{"formula": "Zn11Ir2 (I-43m, 52 atoms per cell, diffraction)", "source": "lab-measured", "cell volume V": "755.4 Å³, or 14.53 Å³ per atom"}
{"formula": "Fe3N (siderazot, P6322, Z = 2)", "source": "lab-measured", "cell volume V": "83.7 Å³, or 10.46 Å³ per atom"}